First-principles data

| Formula | Space group | Case | Functional | Remark | Result | measured |
|---|---|---|---|---|---|---|
| BeMgS2 | I-42d, #122 | - | DD-r2SCANH | - | calculated band gap 5.0 eV | - |
| CeNaPo2 | R-3m, #166 | - | r2SCAN+rVV10 | One compound that might be among its lowest competing phases, Ce10Po19 (structure by analogy, space group P4_2/n, with 58 atoms in its primitive cell), went uncalculated, so the energy above the hull may be too low | energy above the ground-state hull 0.0 meV per atom | - |
| ScY3Ca3Se8 | R-3m, #166 | - | r2SCAN+rVV10 | - | spectral reflectance R(λ) at 450 nm 18 %; spectral reflectance R(λ) at 550 nm 14 %; spectral reflectance R(λ) at 633 nm 11 %; spectral reflectance R(λ) at 650 nm 10 % | - |
| Nb15Ti | Pm-3m, #221 | - | r2SCAN meta-GGA | - | E_form 0.0 eV atom⁻¹ | - |
| ordered Na0.5Li0.5AlTe2 | I-4, #82 | - | GGA-PBEsol | - | average volume per atom 32 Å³/atom | - |
| GaAuSc | P-62m, #189 | - | r2SCAN meta-GGA | - | Ga quadrupolar coupling magnitude 17.5 MHz; highest nuclear quadrupole resonance frequency of gallium 10.0 MHz | - |
| ZrGeO4 | I41/a | - | Boltzmann equation in r2SCAN | - | relative coherence contribution to the lattice thermal conductivity at 300 K (BTE, r2SCAN) 2.93 %; anisotropy factor κ_lat(max)/κ_lat(min) at T = 300 K from the BTE with the r2SCAN meta-GGA 1.59; r2SCAN BTE phonon thermal conductivity κ_ph in the direction of poorest heat conduction at 300 K 9.52 W m⁻¹ K⁻¹; mean relative phonon linewidth at 300 K (r2SCAN) 1.1 %; average κ_L (r2SCAN, 300 K) 13.27 W m⁻¹ K⁻¹ | - |
| chromium(III) chloride | C2/m, #12 | structure optimized with r2SCAN+rVV10+U | TASK | - | calculated band gap 2.1 eV | optical gap 3.1 eV (monoclinic layered, optical transmission) |
| Sn2Mo3V3 | R-3, #148 | - | r2SCAN meta-GGA | - | length of lattice vector a 7.092 angstrom; unit-cell parameter c 17.32 angstrom; density 8.954 g cm⁻³; ⟨d_NN⟩ 2.557 angstrom | - |
| TiCa4N4 | P-1, #2 | -1% strain applied along the [001] axis | r2SCAN meta-GGA | - | hole effective mass (harmonic mean over directions) 1.562 m₀; E_strain 0.442 meV per atom; longitudinal stress in uniaxial tension (+) or compression (−) -0.811 GPa | - |
| KHTeOF4 | P2_1, #4 | - | r2SCAN meta-GGA | - | max. EO coefficient r_ij 1.71 pm/V; (n³r)_max 5.61 pm/V; largest n³r divided by the dielectric constant along the field 0.79 pm/V | - |
| Ba2FeNbO6 | Fm-3m | - | r2SCAN+U | - | total magnetic moment per atom 0.0 μB/atom | - |